DFT results

cubic CsGeCl3 [Pm-3m], start: HSE06
functional: G₀W₀@HSE06
minimum direct G0W0 band gap (HSE06 starting point): 1.90 eV
G0W0 offset of the lowest direct gap above the band gap (HSE06 starting point): 0.00 eV

CoLaH₆ [R-3m]
functional: G₀W₀@HSE06
minimum direct G0W0 band gap (HSE06 starting point): 3.43 eV
G0W0 offset of the lowest direct gap above the band gap (HSE06 starting point): 0.10 eV

trigonal cesium nonachlorodibismuthate [P-3m1], start: HSE06
functional: G₀W₀@HSE06
minimum direct G0W0 band gap (HSE06 starting point): 5.34 eV
G0W0 offset of the lowest direct gap above the band gap (HSE06 starting point): 0.00 eV
experiment: Cs3Bi2Cl9 (Pnma): smallest direct gap = 4.42 eV (295 K, continuum onset)

KBa2ScS4 [Cmmm], start: HSE06
functional: G₀W₀@HSE06
minimum direct G0W0 band gap (HSE06 starting point): 3.74 eV
G0W0 offset of the lowest direct gap above the band gap (HSE06 starting point): 0.00 eV